## (001) Sc3Sb2Te surface (space group I4/mmm)
DFT (r2SCAN) results
surface energy per unit area: 0.51 J m⁻²

## PbSn3Te4 (space group Cmmm), hole transport
r²SCAN+SOC results
remark: The undoped crystal's own electrons and holes change the coefficient by 10 μV/K or more up to 10¹⁸ per cm³ at 300 K, up to 10¹⁹ at 600 K and up to 10²⁰ at 900 K, and the second set's often at heavier doping and lower temperature too. Those values hang on the gap, and on giving electrons and holes the same relaxation time. r2SCAN usually makes a gap too narrow. HSE06 gives these bands a gap of 0.05 eV
thermoelectric power at 600 K and a carrier density of 1e+18 cm⁻³: 61 μV K⁻¹
thermoelectric power at 600 K and a carrier density of 1e+19 cm⁻³: 137 μV K⁻¹
thermoelectric power at 600 K and a carrier density of 1e+20 cm⁻³: 172 μV K⁻¹
thermoelectric power at 600 K and a carrier density of 1e+21 cm⁻³: 68 μV K⁻¹

## C5H8BrIN2OTe (space group P-1)
HLE16 results
remark: doubtful
hole conductivity effective mass (directional harmonic mean): 4.551 m_e

## RbLi2Cd2F7 (space group I4/mmm)
DFT (r2SCAN) results
me*: 0.53 m_e

## Au12In5Si2 (space group C2/m)
DFT (r2SCAN) results
average Bader volume per Au atom: 21.5 Å3
average Bader volume per In atom: 17.8 Å3
average Bader volume per Si atom: 11.6 Å3

## ZnMn2F6 (space group Pnnm)
r²SCAN+U results
shear modulus: 20.6 GPa
tensile modulus: 55.2 GPa
Poisson's ratio (μ): 0.34
density ρ: 4.00 g/cc
incompressibility K: 47.3 GPa
elastic anisotropy (universal index): 1.9

## RbSbS2 (space group P-1), S on Sb's site, site 2i at 0.31 0.42 0.85
hybrid DFT (HSE06) results
(+/-) CTL above the VBM: 1.03 eV
(+/-) CTL below the CBM: 1.66 eV

## LaCN2Cl (space group P21/m), -2.4% biaxial strain in the (001) plane
DFT-PBEsol results
a-axis length: 5.181 Å
cell parameter along the b axis: 3.889 Å
cell length c: 7.629 Å
density ρ: 4.714 g/cc
average distance from each atom to its closest neighbor: 1.831 Å
shortest Cl nearest-neighbour distance: 3.005 Å
observed: LaCN2Cl (P21/m): a = 5.33, b = 4.03, c = 7.545 Å (single crystal, 293 K, single-crystal X-ray diffraction, on the paper's own axes)

## GaAlO3 (space group R32), Al_i center, in the growth that favours it most
r²SCAN with HSE06 band edges results
formation energy in the +3 charge state with the Fermi level at the valence band maximum: -6.55 eV

## LaTi2AlC (space group P4/mmm)
DFT (LDA) results
calculated band gap: 0.00 eV

## YSiTe3 (space group P-31m), ultrathin sheet, 2 layers
HISS results
surface IP: 6.45 eV

## Sr3RhAu2 (space group Pnma)
DFT (r2SCAN) results
mean Bader charge on strontium atoms: 1.32 e
mean Bader charge on rhodium atoms: -1.09 e
mean Bader charge on gold atoms: -1.43 e

## CaLa2Zn9 (space group R-3m)
DFT (r2SCAN) results
DOS at EF: 0.53 per eV per atom

## CdSnO3 (cadmium metastannate) (space group P21/m), -0.75% uniaxial strain along [010]
DFT (r2SCAN) results
wavenumber of the lowest-lying optical phonon at the Brillouin zone centre (negative if imaginary): 54.63 1/cm
one-third of the trace of the high-frequency dielectric tensor: 3.988
long-wavelength refractive index n∞ averaged over polarisation directions: 1.997

## (001) Y3SbTe2 surface (space group Immm), outermost layer Te, subsurface Y
r²SCAN+rVV10 results
surface energy per unit area: 0.86 J m⁻²

## La5AgIn4 (space group P4/mmm)
DFT (r2SCAN) results
intraband plasma frequency: 3.11 eV
rms electron group velocity at EF: 4.44 ×10⁵ m/s
product of electrical resistivity ρ and carrier mean free path λ: 25.8 ×10⁻¹⁶ Ω m²
minimum plasma energy ħω_p: 2.84 eV
ωp,max: 3.24 eV
resistivity–mean free path product along the best axis: 23.5 ×10⁻¹⁶ Ω m²

## C10H13BrO4S (space group P-1)
r²SCAN+rVV10 results
electron density-of-states effective mass: 6.5 m_e
Nc at 300 K: 4.1e+20 cm^-3
CB1–CB2 separation: 0.01 eV
hole effective mass mh*: 8.7 m_e
effective hole mass for density of states calculations: 7.1 m_e
valence band effective density of states Nv at 300 K: 4.8e+20 cm^-3

## YbCu2 (space group P63/mmc)
DFT (r2SCAN) results
intraband plasma frequency: 2.51 eV
rms electron group velocity at EF: 2.63 ×10⁵ m/s
product of electrical resistivity ρ and carrier mean free path λ: 23.8 ×10⁻¹⁶ Ω m²
minimum plasma energy ħω_p: 2.27 eV
ωp,max: 2.93 eV
resistivity–mean free path product along the best axis: 18.6 ×10⁻¹⁶ Ω m²

## Ta2Pt2AlIn (space group P-4m2)
HISS results
calculated band gap: 1.71 eV

## HfRhPtAu (space group I-4m2)
DFT (r2SCAN) results
Vzz(Hf): -9.18 ×10²¹ V/m²
asymmetry parameter of the electric field gradient at Hf: 0.00
abs(CQ) for Hf: 748 MHz
highest ν_NQR(Hf): 160 MHz
Vzz(Rh): 5.88 ×10²¹ V/m²
asymmetry parameter of the electric field gradient at Rh: 0.00

## PbNb6Se16 (space group Amm2)
hybrid DFT (HSE06) results
remark: doubtful: it includes the strain energy of another functional's geometry
ΔEf: -0.51 eV atom⁻¹

## Cs3H2F (space group Immm), at 1.5 GPa
MACE-MPA-0 (machine-learned potential) results
wavenumber of the lowest-lying optical phonon at the Brillouin zone centre (negative if imaginary): 46.15 1/cm

## Al2SiTe (space group I-42d), Mg_Al center, in the growth that favours it most
r²SCAN+rVV10 with HSE06 band edges results
remark: further charges may be stable
midgap formation energy: 1.57 eV

## In2V2O7 (space group C2/m)
Boltzmann equation in r²SCAN+U results
r2SCAN+U coherence fraction κC/(κP + κC) at 300 K: 11.48 %
mean relative phonon linewidth at 300 K (r2SCAN+U): 3.7 %

## L12 PtPd3 (space group Pm-3m)
DFT-PBEsol results
intrinsic resistivity at 300 K: 8.8 μΩ cm

## Be3MgSeTe3 (space group R3m), -1.6% uniaxial strain along [0001]
hybrid DFT (HSE06) results
remark: without LO-TO splitting
top zone-centre optical mode: 554 1/cm

## Cu2ZnGa (space group Pmmn)
DFT (r2SCAN) results
elastic tensor component C44: 56.5 GPa
elastic tensor component C55: 51.1 GPa
elastic tensor component C66: 72.7 GPa

## Mg2PtAl3 (space group P63/mmc)
DFT (r2SCAN) results
shear modulus: 59.5 GPa
tensile modulus: 149 GPa
Poisson's ratio (μ): 0.26
density ρ: 5.31 g/cc
incompressibility K: 101 GPa
elastic anisotropy (universal index): 0.16

## V2O5 (space group P21/m), temperature: 300
Boltzmann equation in PET-MAD, on a structure that the potential relaxed and DFT didn't results
orientationally averaged κph at T = 300 K from the BTE with MLIP force constants: 4.12 W m-1 K-1
largest principal value of the lattice thermal conductivity tensor at 300 K (machine learning interatomic potential, phonon BTE): 7.76 W m-1 K-1
mean phonon thermal conductivity κph at 300 K for isotopically pure material (Boltzmann transport, machine-learned force field): 4.13 W m-1 K-1
MLIP-BTE average phonon linewidth normalized by frequency at 300 K: 3.50 %
coherence fraction κC/κL at 300 K (MLIP, BTE): 13.00 %
Γ_4ph/Γ_total of heat-carrying modes (300 K, BTE, ML potential): 9.0 %
observed: V2O5 (Pmmn): thermal conductivity 4.4 W/(m K) (298 K)

## Ti6W3CoNi2 (space group Cmmm)
PET-OMat-S (machine-learned potential) results
ΔEf: -0.20 eV atom⁻¹

## La3BeTiS7 (space group P63)
DFT (r2SCAN) results
shortest Be–S distance: 2.08 Å
shortest Ti–S distance: 2.49 Å
shortest La–S distance: 2.79 Å

## CoPO3F·3H2O (space group P-1), (11-1) surface, ending in 2 H over half a plane of O, half a plane of O and PO2FH2
r²SCAN+U+rVV10 results
surface energy per unit area: 0.46 J m⁻²